1. Sc4Co3Ag [P4/mmm, #123]: r²SCAN rigidity modulus 54.7 GPa, modulus of elasticity 137 GPa, Poisson's ratio (μ) 0.26, mass density 5.78 g cm⁻³, bulk modulus −V(∂P/∂V) 94.2 GPa, universal anisotropy factor A_U 0.04
2. MgRh3Al2 [P4/mmm]: r²SCAN rigidity modulus 106 GPa, modulus of elasticity 265 GPa, Poisson's ratio (μ) 0.25, mass density 7.84 g cm⁻³, bulk modulus −V(∂P/∂V) 177 GPa, universal anisotropy factor A_U 0.01
3. YPd2Sn [Fm-3m]: r²SCAN rigidity modulus 20.9 GPa, modulus of elasticity 59.3 GPa, Poisson's ratio (μ) 0.42, mass density 9.07 g cm⁻³, bulk modulus −V(∂P/∂V) 118 GPa, universal anisotropy factor A_U 0.06
4. Ca3AgGa2 [Cmmm, #65]: r²SCAN rigidity modulus 22.9 GPa, modulus of elasticity 58.1 GPa, Poisson's ratio (μ) 0.27, mass density 4.15 g cm⁻³, bulk modulus −V(∂P/∂V) 41.8 GPa, universal anisotropy factor A_U 1.9
5. Zr6TaIn5 [Cmmm, #65]: r²SCAN rigidity modulus 42.4 GPa, modulus of elasticity 112 GPa, Poisson's ratio (μ) 0.32, mass density 8.29 g cm⁻³, bulk modulus −V(∂P/∂V) 105 GPa, universal anisotropy factor A_U 2.7
6. Re2Ru3Os3Ir4 [Amm2, #38]: r²SCAN rigidity modulus 233 GPa, modulus of elasticity 584 GPa
7. Ba6BiTe2I3 [C2/m]: r2SCAN+rVV10 rigidity modulus 14.6 GPa, modulus of elasticity 37.3 GPa, Poisson's ratio (μ) 0.27, mass density 5.33 g cm⁻³, bulk modulus −V(∂P/∂V) 27.4 GPa, universal anisotropy factor A_U 3.0
8. Mn2Fe5GaN8 [Cm, #8]: r²SCAN rigidity modulus 59 GPa, modulus of elasticity 159 GPa
9. Y2PtAg [Pmc21]: r²SCAN rigidity modulus 28.4 GPa, modulus of elasticity 77.2 GPa, Poisson's ratio (μ) 0.36, mass density 8.60 g cm⁻³, bulk modulus −V(∂P/∂V) 89.0 GPa, universal anisotropy factor A_U 0.17
10. Er2Cu(SO4)2(SeO3)2 [P-1, #2]: r2SCAN+U rigidity modulus 32 GPa, modulus of elasticity 78 GPa
11. MgGa2SiAs4 [I-42m, #121]: r2SCAN+rVV10 rigidity modulus 39 GPa, modulus of elasticity 99 GPa
12. YAgTeSe [Cmm2]: r2SCAN+rVV10 rigidity modulus 24.9 GPa, modulus of elasticity 64.7 GPa, Poisson's ratio (μ) 0.30, mass density 6.30 g cm⁻³, bulk modulus −V(∂P/∂V) 53.6 GPa, universal anisotropy factor A_U 0.51
13. Ni9Sn2S2 [I-4m2]: r²SCAN rigidity modulus 64.7 GPa, modulus of elasticity 172 GPa, Poisson's ratio (μ) 0.33, mass density 8.21 g cm⁻³, bulk modulus −V(∂P/∂V) 164 GPa, universal anisotropy factor A_U 0.07 [experimental value: Ni9Sn2S2 (tetragonal, I4/mmm): density 7.992 g/cm³ (173 K, X-ray density)]
14. Sc12Co6Al [Im-3, #204]: r²SCAN rigidity modulus 41 GPa, modulus of elasticity 104 GPa
15. Ca2HfS4 [Pbam]: r²SCAN rigidity modulus 33.6 GPa, modulus of elasticity 85.7 GPa, Poisson's ratio (μ) 0.28, mass density 4.05 g cm⁻³, bulk modulus −V(∂P/∂V) 63.1 GPa, universal anisotropy factor A_U 0.46
16. HP-Bi2O3 [P31c]: r²SCAN rigidity modulus 32.8 GPa, modulus of elasticity 77.9 GPa, Poisson's ratio (μ) 0.19, mass density 9.64 g cm⁻³, bulk modulus −V(∂P/∂V) 41.5 GPa, universal anisotropy factor A_U 0.22 [experimental value: bulk modulus 32.8 GPa (equation of state from high-pressure diffraction); Bi2O3 (bismite, P21/c): density 9200 kg/m³, or 9.2 g/cm³ (298 K); Bi2O3 (β (tetragonal)): Young's modulus 90 GPa (490 nm film on fused quartz, (021) oriented, nanoindentation)]
17. TmNiSn [Pnma, #62]: r2SCAN+rVV10 rigidity modulus 49 GPa, modulus of elasticity 128 GPa
18. barium pyroborate [P2_1/c, #14]: r²SCAN rigidity modulus 20.3 GPa, modulus of elasticity 54.8 GPa, Poisson's ratio (μ) 0.35, mass density 4.31 g cm⁻³, bulk modulus −V(∂P/∂V) 59.1 GPa, universal anisotropy factor A_U 1.1
19. Zr4GaAl [P4/mcc, #124]: r²SCAN rigidity modulus 55.1 GPa, modulus of elasticity 141 GPa, Poisson's ratio (μ) 0.28, mass density 6.18 g cm⁻³, bulk modulus −V(∂P/∂V) 108 GPa, universal anisotropy factor A_U 0.73
20. double perovskite LiBa2ReO6 [Fm-3m, #225]: r2SCAN+rVV10 rigidity modulus 52 GPa, modulus of elasticity 133 GPa
21. Zr7GeV16O56 [R-3, #148]: r²SCAN rigidity modulus 32 GPa, modulus of elasticity 66 GPa
22. Ca2Ni3RhGe4 [P-4m2, #115]: r²SCAN rigidity modulus 52.8 GPa, modulus of elasticity 137 GPa, Poisson's ratio (μ) 0.30, mass density 6.59 g cm⁻³, bulk modulus −V(∂P/∂V) 113 GPa, universal anisotropy factor A_U 0.27
23. Zr3InCN [P-3m1, #164]: r²SCAN rigidity modulus 95.7 GPa, modulus of elasticity 238 GPa, Poisson's ratio (μ) 0.24, mass density 7.11 g cm⁻³, bulk modulus −V(∂P/∂V) 155 GPa, universal anisotropy factor A_U 0.08
24. Sr2MgAu [Amm2, #38]: r²SCAN rigidity modulus 10.4 GPa, modulus of elasticity 27.7 GPa, Poisson's ratio (μ) 0.33, mass density 4.88 g cm⁻³, bulk modulus −V(∂P/∂V) 27.3 GPa, universal anisotropy factor A_U 0.52